DFT results

GGA-PBEsol predicts that tetragonal ScAl2N3 (scandium aluminum nitride) (space group I-4m2) has a low-frequency dielectric constant of 10.3.
r2SCAN+rVV10 predicts that LaPt2(100)/tin monoxide (001) has a shortest interfacial contact distance of 2.69 Å and an interface dipole potential of -0.02 eV.
HSE06 with spin-orbit coupling where it matters, averaged at 300 K, over all directions predicts that CuZn3InS5 (space group P1) has an average hole effective mass (HSE06) of 1.29 m0.
HSE12s gives tetragonal Mo8Cr intermetallic (space group I4/mmm) (ε_biax = -1% in the (001) plane) a mean density of states in a window of roughly ±0.2 eV centred on E_F of 0.440 states/eV per atom.
r²SCAN predicts that orthorhombic La4SiO2 (space group Cmcm) (remark: the magnetic order is undecided) has a largest atomic magnetic moment of 0.09 μB, a spontaneous magnetization of 0.06 T and an unsigned degree of spin polarisation at E_F of 15 %.
r²SCAN gives tetragonal Ta3Ir4Al intermetallic (space group P4/mmm) a V/N of 15.2 Å³ per atom.
r2SCAN with HSE06 band edges gives a Ca interstitial in monoclinic Ca11Al14O32 (calcium aluminum oxide) (space group C2) (at the allowed chemical potentials that minimize its formation energy) (remark: further charges may be stable; Its formation energy is below zero at every Fermi level, so either the crystal takes up this defect in bulk, or a competing phase that would limit it isn't listed) a formation energy ΔE_f with the Fermi level at the center of the bandgap of -4.51 eV.
r²SCAN gives hexagonal Zr3Ti2In3 intermetallic (space group P63/mcm) an EFG V_zz (Zr) of -3.72 ×10²¹ V/m², a Zr quadrupolar asymmetry parameter η_Q of 0.56, a magnitude of e²qQ/h at the Zr site of 15.8 MHz, a highest pure quadrupole resonance frequency of zirconium of 4.50 MHz, an EFG V_zz (Ti) of -3.06 ×10²¹ V/m² and a Ti quadrupolar asymmetry parameter η_Q of 0.00.
r2SCAN+rVV10 gives monoclinic NbWS4 (niobium tungsten sulfide) (space group Pm) a n(Nb 4d) per atom summed over filled states of 4.1, a n(W 5d) per atom summed over filled states of 4.8, a n(S 3p) per atom summed over filled states of 4.3 and an occupied S 3p band centre relative to E_F of -3.25 eV.
HSE predicts that cubic Ba2ScUO6 (barium scandium uranium oxide) (space group Fm-3m) has a maximum magnitude of the atomic-sphere moment μ(U) of 0.87 μB.
r²SCAN gives orthorhombic Mo4W3Al intermetallic (space group Pmmm) a mean density of states in a window of roughly ±0.2 eV centred on E_F of 0.747 states/eV per atom.
AM05 gives BaRhBiO6 (space group P-31m) (remark: doubtful: it includes the strain energy of another functional's geometry) an energy relative to the ordered P312 structure of -2.050 meV/atom.
r²SCAN gives Y2Pt3ZnSn4 (space group P-4m2) an absorptive part of the interband relative permittivity at 0.5 eV of 41, an absorptive part of the interband relative permittivity at 0.75 eV of 35, an absorptive part of the interband relative permittivity at 1 eV of 21, an absorptive part of the interband relative permittivity at 1.25 eV of 16, an absorptive part of the interband relative permittivity at 1.5 eV of 15 and an absorptive part of the interband relative permittivity at 2 eV of 17.
HSE predicts that Cd substituting for Ga complexed with B substituting for Ga in α-gallium(III) nitride has an E_b for Fermi energy at the valence band edge (positive = bound) of 0.36 eV, an E_b for Fermi energy at mid-gap (positive = bound) of 0.24 eV, an E_b for Fermi energy at the conduction band edge (positive = bound) of 0.24 eV and an E_b for neutral pair from neutral constituents (positive = bound) of 0.37 eV.
BLYP gives cubic Yb2CdS4 (ytterbium cadmium sulfide) (space group Fd-3m) an E_f of -1.43 eV per atom.
revPBE+D3 predicts that wakefieldite (yttrium orthovanadate) has a NAC-corrected ω_max at Γ of 940 cm⁻¹.
r²SCAN gives an α-FeSi2/Ga2AsSb(110) Schottky junction an interfacial energy per unit area (γ_int) of 1.49 J/m².
r2SCAN+rVV10 predicts that monoclinic C4H5GdN2O7S (space group P21/c) has a computed energy band gap of 3.87 eV.
HSEsol predicts that cubic NbAgCo4 intermetallic (space group F-43m) (keeping the NbAgCu4 lattice) (remark: doubtful) has a minimum optical phonon frequency ω_min at the Γ point (imaginary modes negative) of -303.2 cm⁻¹.
r2SCAN+rVV10 predicts that triclinic C11H16Cl2N2O2Zn (space group P-1) has a CBM effective mass of 12.00 m0.
r²SCAN gives monoclinic SiO2 (silicon dioxide) (space group P2/m) a V/N of 8.4 Å³ per atom. Experimentally, SiO2 (P3221) has a volume of 12.54 Å³/atom (diffraction).
r²SCAN gives orthorhombic NbNiRh intermetallic (space group Amm2) a stiffness coefficient c44 of 104 GPa, a stiffness coefficient c55 of 79.8 GPa and a stiffness coefficient c66 of 119 GPa.
LAK gives monoclinic Ba4PbSeI2 (space group P2/m) an E_f of -1.64 eV per atom.
r2SCAN + SOC predicts that monoclinic ZnInGeAs3 (space group Cm) (remark: The undoped crystal's own electrons and holes change the coefficient by 10 μV/K or more up to 10¹⁹ per cm³ at 300 K, up to 10¹⁹ at 600 K and up to 10²⁰ at 900 K, and the second set's often at heavier doping and lower temperature too. Those values, of which some even have their sign reversed, hang on the gap, and on giving electrons and holes the same relaxation time. r2SCAN usually makes a gap too narrow. HSE06 gives these bands a gap of 0.25 eV) has a 300 K undoped thermopower along the axis of third-highest σ of -136 uV/K, a 600 K undoped thermopower along the axis of third-highest σ of -136 uV/K and a 900 K undoped thermopower along the axis of third-highest σ of -89 uV/K.
HSE predicts that cubic Na6InBr8 (sodium indium bromide) (space group Fm-3m) has a computed minimum direct energy gap of 1.00 eV.
r²SCAN predicts that monoclinic La8Rh2Ir3 intermetallic (space group C2/m) has a V/N of 30.9 Å³ per atom.
r2SCAN+rVV10 predicts that Ba4As2IBr (space group P2/m) has a m_e* (5° from [001]) of 0.46 m0 and an effective mass of electrons in the plane perpendicular to that direction of 0.47 m0.
r2SCAN+U+rVV10 gives monoclinic TaVO5 (tantalum vanadium oxide) (space group P21/c) a lowest optic-mode frequency ω_opt,min of 36 cm⁻¹, a highest phonon frequency at Γ with the non-analytical term correction of 1068 cm⁻¹ and a spectral width with ε′ < 0 between 770 and 1250 cm⁻¹ of 194 cm⁻¹.
r²SCAN gives monoclinic Ti3NiPd3As4 (titanium nickel palladium arsenide) (space group Pm) an average net Bader charge per Ti atom of 1.47 e, an average net Bader charge per Ni atom of -0.07 e, an average net Bader charge per Pd atom of -0.49 e and an average net Bader charge per As atom of -0.72 e.
r²SCAN predicts that monoclinic Mg7Al22O40 (magnesium aluminum oxide) (space group Cm) has a mass density of 3.61 g/cm^3, an E_compound − E_competing phases of 41 meV/atom and an E_coh of 6.19 eV per atom.
r2SCAN+U predicts that rhombohedral MnAl2Sb2(PO4)6 (space group R-3) has an EFG V_zz (Mn) of -5.22 ×10²¹ V/m², a Mn quadrupolar asymmetry parameter η_Q of 0.00, a magnitude of e²qQ/h at the Mn site of 41.7 MHz, a highest pure quadrupole resonance frequency of manganese of 12.5 MHz, an EFG V_zz (Al) of -0.075 ×10²¹ V/m² and an Al quadrupolar asymmetry parameter η_Q of 0.00.
r²SCAN predicts that tetragonal Sc5Ni4Cu intermetallic (space group P4/mmm) (remark: metallic, and in good metals electrons carry most of the heat) has a bulk modulus divided by modulus of rigidity of 2.52, a longitudinal sound velocity v_L of 5.59 km/s, a transverse sound velocity of 2.85 km/s, an average speed of sound of 3.19 km/s, a Debye temp. of 378 K and a minimum lattice thermal conductivity of 1.0 W/(m·K).